- InAl2P2As (P3m1, No. 156): DFT-PBEsol minimum optical phonon frequency ω_min at the Γ point (imaginary modes negative) 54.16 cm-1, mean linear thermal expansivity at room temperature 3.125 ×10⁻⁶ K⁻¹, α_⊥c(300 K) 2.873 ×10⁻⁶ K⁻¹, c-axis coefficient of thermal expansion (CTE) at room temperature 3.629 ×10⁻⁶ K⁻¹, macroscopic Grüneisen parameter at room temperature 0.436, C_p at room temperature 131.58 J/(mol K)
- Au4Tl3 (R-3m): PBEsol, quasi-harmonic to first order, at constant pressure PBEsol specific heat at constant pressure at room temperature 180.6 J/(mol K)
- ordered Mg0.5Cd0.5Se (P3m1, No. 156): PET-OMAD-S (machine-learned potential) minimum optical phonon frequency ω_min at the Γ point (imaginary modes negative) 28.15 cm-1, mean linear thermal expansivity at room temperature 5.222 ×10⁻⁶ K⁻¹, α_⊥c(300 K) 7.073 ×10⁻⁶ K⁻¹, c-axis coefficient of thermal expansion (CTE) at room temperature 1.520 ×10⁻⁶ K⁻¹, macroscopic Grüneisen parameter at room temperature 0.518, C_p at room temperature 47.32 J/(mol K)
- copper scandium iridium sulfide Cu2ScIrS4 (Pm, No. 6), temperature: 300: self-consistent phonons (a learned potential corrected by r2SCAN, on DFT's structure as the potential relaxed it when warm) SCPH phonon free energy at room temperature using a machine-learned potential corrected to r2SCAN -11.3 meV per atom, SCPH vibrational entropy S_vib at room temperature (r2SCAN-corrected potential) 248.0 J/(mol K), lattice anharmonicity σ at room temperature (SCPH with an r²SCAN-corrected force field, zero-point effects omitted) 0.33
- lutetium palladium silicide LuPd2Si2 (I4/mmm, No. 139): PET-OMAD-S (machine-learned potential) minimum optical phonon frequency ω_min at the Γ point (imaginary modes negative) 93.02 cm-1, mean linear thermal expansivity at room temperature 13.27 ×10⁻⁶ K⁻¹, macroscopic Grüneisen parameter at room temperature 2.243, C_p at room temperature 117.35 J/(mol K), standard entropy at 298.15 K 168.45 J/(mol K)
- terbium silver silicide TbAg2Si2 (I4/mmm, No. 139): PBEsol, quasi-harmonic to first order, at constant pressure, with the electrons' part, if any PBEsol specific heat at constant pressure at room temperature 118.5 J/(mol K)
- hexagonal-diamond Ge, initial structure: lonsdaleite: PET-OMAD-S (machine-learned potential) minimum optical phonon frequency ω_min at the Γ point (imaginary modes negative) 59.31 cm-1, mean linear thermal expansivity at room temperature 12.86 ×10⁻⁶ K⁻¹, α_⊥c(300 K) 16.43 ×10⁻⁶ K⁻¹, c-axis coefficient of thermal expansion (CTE) at room temperature 5.709 ×10⁻⁶ K⁻¹, macroscopic Grüneisen parameter at room temperature 1.377, C_p at room temperature 23.57 J/(mol K) [experiment: Ge (Fd-3m): linear thermal expansion coefficient = 5.8 10⁻⁶/K (300 K), linear thermal expansion coefficient = 6.1 10⁻⁶/K (273 to 373 K), Grüneisen parameter = 0.72 (at normal volume (V/V0 = 1)), heat capacity = 23.2 J/(mol K) (historical 1886 measurement); Ge (diamond cubic, Fd-3m): linear thermal expansion coefficient = 5.7 10⁻⁶/K (298 K)]
- intermetallic HfAuAl (P6_3mc, No. 186), element: Au: PBEsol, harmonic top-to-bottom frequency ratio of the lowest-lying gap in the PBEsol phonon spectrum (1 when there is no gap) 1.64, phonon zero-point energy (ZPE) with the PBEsol functional 31.1 meV per atom, vibrational entropy at 298 K (PBEsol) 106.2 J/(mol K), normalized first moment of the Au partial phonon DOS (PBEsol) 101 cm-1, Au-sublattice mean force constant with the PBEsol functional 140 N/m, single-axis r.m.s. vibration amplitude of gold at 0 K calculated with the PBEsol functional 0.031 Å
- diamond cubic Si (Fd-3m), at 8 GPa: DFT-PBEsol macroscopic Grüneisen parameter at room temperature -0.042, C_p at room temperature 19.32 J/(mol K), standard entropy at 298.15 K 19.36 J/(mol K) [experiment: Si (Fd-3m) at ambient pressure: Grüneisen parameter = 0.466 (295 K, from compiled thermal expansion), heat capacity = 19.9 J/(mol K) (300 K), standard entropy = 18.83 J/(mol K) (298.15 K)]
- akimotoite (MgSiO3) (R-3), at 6 GPa: PET-OMAD-S (machine-learned potential) standard entropy at 298.15 K 52.40 J/(mol K) [experiment: MgSiO3 (R-3) at ambient pressure: standard entropy = 53.7 J/(mol K) (298.15 K, thermal relaxation calorimetry)]
- intermetallic GdNiZnGa3 (Cmcm, No. 63): a learned potential, quasi-harmonic to first order, at constant pressure, on a structure that the potential relaxed and DFT didn't C_p at room temperature (MLIP) 146.4 J/(mol K)
- B1 RbH: DFT-PBE (remark: doubtful) mean linear thermal expansivity at room temperature 42.84 ×10⁻⁶ K⁻¹, macroscopic Grüneisen parameter at room temperature 1.224, C_p at room temperature 41.78 J/(mol K), standard entropy at 298.15 K 64.60 J/(mol K)
- hafnium aluminum boride HfAl3B8 (P6/mmm, No. 191): DFT-PBEsol mean linear thermal expansivity at room temperature 8.739 ×10⁻⁶ K⁻¹, macroscopic Grüneisen parameter at room temperature 1.768, C_p at room temperature 197.2 J/(mol K), standard entropy at 298.15 K 158.2 J/(mol K)
- titanium molybdenum nitride TiMoN2 (P-6m2, No. 187): PET-OMAD-S (machine-learned potential) standard entropy at 298.15 K 56.08 J/(mol K)
- intermetallic NbMo2 (I4/mmm, No. 139): DFT-PBEsol standard entropy at 298.15 K 84.39 J/(mol K)
- titanium cobalt antimonide TiCoSb (F-43m, No. 216), element: Sb, at: X: a learned potential, harmonic, on a structure that the potential relaxed and DFT didn't ω_upper/ω_lower of the lowest phonon gap (MLIP, 1 if none) 1.14, zero-point energy from a machine-learned potential 39.2 meV per atom, vibrational entropy at 298 K from a machine-learning potential 81.9 J/(mol K), frequency of the softest phonon mode at X predicted by a machine-learned potential (negative if unstable) 115 cm-1, Sb phonon band center (MLIP) 163 cm-1, MLIP-predicted per-axis RMS thermal displacement of Sb atoms at 298 K 0.061 Å